First-principles data

Calculations on triclinic Be₂SnPbPAs₃ (P1) with DFT (r2SCAN) yield an atomic volume of 22 A^3/atom. Calculations on orthorhombic ScCoAl (Pnma) with DFT (r2SCAN) yield an atomic volume of 16 A^3/atom. Calculations on monoclinic AgRu(SO₄)₂ (C2/m) with DFT (r2SCAN) yield an atomic volume of 13 A^3/atom. In experiments on CuCoP2O7 (P1), the volume is 10.79 Å³/atom (293 K, diffraction). Calculations on triclinic CuCoP₂O₇ (P1) with r2SCAN+U yield an atomic volume of 11 A^3/atom. Calculations on monoclinic Li₄SnGeO₆ (C2) with DFT (r2SCAN) yield an atomic volume of 9 A^3/atom. With DFT (r2SCAN), we obtain for tetragonal Sc₂AlGe₂ (P4/mbm) an atomic volume of 18 A^3/atom. Calculations on trigonal InGeTe₃ (P3̄1m) with r2SCAN+rVV10 yield an atomic volume of 32 A^3/atom. With r2SCAN+rVV10, we obtain for monoclinic BaSbCl (P2₁/m) an atomic volume of 32 A^3/atom. With MACE-MPA-0 (machine-learned potential), we obtain for tetragonal Ta₃Ti₃In₂ (I4mm) an atomic volume of 18 A^3/atom. With DFT (r2SCAN), we obtain for monoclinic HfTa₃N₆ (P2₁/m) an atomic volume of 11 A^3/atom. Calculations on K2CsOBr (P4/mmm) with MACE-MPA-0 (machine-learned potential) yield an atomic volume of 33 A^3/atom. Calculations on hexagonal Sn₂Se (P6₃/mmc) with DFT (r2SCAN) yield an atomic volume of 27 A^3/atom. Calculations on rhombohedral Cu₆Ge (R3̄m) with DFT-PBEsol yield an atomic volume of 12 A^3/atom. With r2SCAN+rVV10, we obtain for monoclinic Sn₃TeSe₆ (P2₁/m) an atomic volume of 28 A^3/atom. With AM05, we obtain for cubic MoPt₃ (Pm3̄m) an atomic volume of 15 A^3/atom. Calculations on tetragonal Cr₆B (P4₂/nmc) with DFT (r2SCAN) yield an atomic volume of 12 A^3/atom.